| Crystal | Space group | System | expt. | Method | Remark | Result |
|---|---|---|---|---|---|---|
| monoclinic HfO2 (10-1)/orthorhombic AlInN2 (110) [wurtzite (10-10)] stack | - | - | - | r²SCAN+rVV10 | - | W_sep 2.17 J m-2; smallest cross-interface atomic separation 1.84 Å; potential step due to the interface dipole -0.0381 eV |
| monoclinic K2Li2USe4 | No. 12 | - | - | r²SCAN+rVV10 | - | J_s 0.10 T |
| hexagonal Ir3Zn | No. 187 | with the lattice vectors of Co3Zn | - | r²SCAN+rVV10 | - | electronic DOS in a window of about ±0.2 eV centered on the Fermi energy 0.642 states/eV per atom; mean Fermi velocity ⟨v_F⟩ 5.529 10⁵ m/s |
| rhombohedral aluminium sulphide (Al2S3) | No. 167 | - | - | DFT (r2SCAN) | - | lattice thermal conductivity along the most conductive direction at 300 K (BTE, r2SCAN) 12.79 W m-1 K-1 |
| tetragonal RhPt12Zn3 | No. 123 | - | - | DFT (r2SCAN) | - | first-neighbor distance r(Pt–Zn) 2.74 Å; Pt–Pt nearest-neighbor distance 2.75 Å; first-neighbor distance r(Rh–Pt) 2.76 Å |
| tetragonal MnCu12Zn3 | No. 123 | - | - | DFT (r2SCAN) | - | net magnetic moment μ 0.00 μB/atom |
| tetragonal Sr2NiIr3Sb4 | No. 115 | - | - | DFT (r2SCAN) | - | DOS(E_F) 0.53 per eV per atom |
| monoclinic NaTlGaI3 | No. 11 | - | - | r²SCAN+rVV10 | - | hull distance 67 meV atom⁻¹; cohesive energy E_c 2.63 eV/atom; calculated density 5.17 g/cm3; E_form (SOC) -0.776 eV/atom |
| ScSCl | Pmmn | sheet, 2 layers | - | HSE06+D3 | - | cleavage energy 0.19 J m-2 |
| orthorhombic Cs2LiVO4 | No. 36 | - | - | DFT (r2SCAN) | - | centre of the most intense infrared absorption band 813 1/cm; I_IR of the strongest band 1006 km/mol; ΣI_IR 3891 km/mol; highest polar longitudinal optical phonon frequency 887 1/cm |
| cubic PaOsSb | No. 216 | - | - | DFT (r2SCAN) | - | formation energy -0.44 eV/atom |
| rhombohedral Sn3TeS8 | No. 166 | - | - | r²SCAN+rVV10 | - | bulk modulus B_0 34 GPa |
| a-O0.6La0.2Al0.2 | - | interstitial H, site-averaged | - | DFT (r2SCAN) | the same calculation in HSE06 failed its lab check; a learned potential made the glass | transition level ε(0/+) measured from the VBM 3.91 eV; transition level ε(-/0) measured from the VBM 1.57 eV; transition level ε(-/+) measured from the VBM 2.74 eV |
| hexagonal Ti (10-10)/monoclinic ZrO2 (110) stack | - | - | - | r²SCAN+rVV10 | - | smallest cross-interface atomic separation 2.06 Å; potential step due to the interface dipole 0.88 eV |
| Ba4YU3O12 | C2/m | - | - | r²SCAN+U | - | electron effective mass m* 5.00 m₀ |
| Ba2Zn3In2 | C2/m | - | - | DFT (r2SCAN) | - | ε′(633 nm) -0.05; ε_2 at 633 nm 10 |
| Nb on CdTe(110) | - | - | - | DFT (r2SCAN) | - | areal energy density of the interface 0.53 J m-2 |
| tetragonal Cr2Nb5O4 | No. 139 | - | - | DFT (r2SCAN) | - | bulk modulus B_0 239 GPa |
| monoclinic Pb2CdO2I2 | No. 12 | - | - | rVV10 | - | formation energy -1.18 eV/atom |
| triclinic NaTiVTe4 | No. 1 | - | - | r²SCAN+rVV10 | - | Ti 3d electron count per atom (filled states) 2.8; Ti 3d-band center vs. E_F (occupied states) -2.37 eV; V 3d electron count per atom (filled states) 3.8; V 3d-band center vs. E_F (occupied states) -1.49 eV; Te 5s electron count per atom (filled states) 1.8; Te 5s-band center vs. E_F (occupied states) -11.14 eV |
| Tl6TeI2Cl2 | C2/m | - | - | r²SCAN+rVV10 | - | average volume per atom 35.7 Å3/atom |
| tetragonal MnCo3 | No. 139 | - | Co0.75Mn0.25 (alloy, Fm-3m): ordered moment = 0.21 μB (for Mn, average moment) | DFT (r2SCAN) | - | local magnetic moment on Mn 3.34 μB |
| hexagonal TiSiC2 | No. 186 | - | - | DFT-PBEsol | - | electron effective mass m* 0.35 m₀ |
| orthorhombic CaMo2O4 | No. 63 | neutral vacant Ca site, supercell of 42 atoms | - | DFT (r2SCAN) | - | avg. 1NN radial relaxation around the defect (+ outward, − inward) 0.056 Å; maximum host-atom displacement Δr_max 0.445 Å |
| tetragonal MnN2 | No. 115 | - | - | DFT (r2SCAN) | - | net magnetic moment μ 0.00 μB/atom |
| orthorhombic ScMoSi | No. 62 | - | - | DFT (r2SCAN) | - | size of the Mo NMR quadrupolar coupling C_Q 2.80 MHz; highest ν_NQR(Mo) 0.810 MHz; V_zz at the Si nucleus -2.05 ×10²¹ V/m²; asymmetry parameter of the electric field gradient at Si 0.14 |
| hexagonal aluminum monotelluride (AlTe) | No. 194 | temperature: 600 K | - | r²SCAN+rVV10 | - | median MFP of heat-carrying phonons 47 nm; median group velocity of heat-carrying phonons 2.0 km/s; median τ of heat-carrying phonons 22 ps |
| monoclinic C6H4Br2S | No. 14 | - | - | r²SCAN+rVV10 | - | m_h* (∥ a) 1.1 m₀; effective mass of holes in the b direction 4.1 m₀ |
| CoNi2Sn4 | R-3m | - | - | DFT (r2SCAN) | - | bulk modulus B_0 102 GPa |
| R-3m Bi(0001) on R-3m RbHoS2(10-14) | - | - | - | r²SCAN+rVV10 | - | smallest cross-interface atomic separation 3.50 Å; potential step due to the interface dipole 0.56 eV |
| rhombohedral ScAlPAs | No. 160 | - | - | DFT (r2SCAN) | without LO-TO splitting | maximum zone-center phonon frequency (no LO-TO splitting) 422 1/cm |
| rhombohedral La2ZnPtO6 | No. 148 | - | - | DFT (r2SCAN) | - | √⟨u_c²⟩ of O at 298 K 0.125 Å; rms displacement of O perpendicular to c at 298 K 0.096 Å |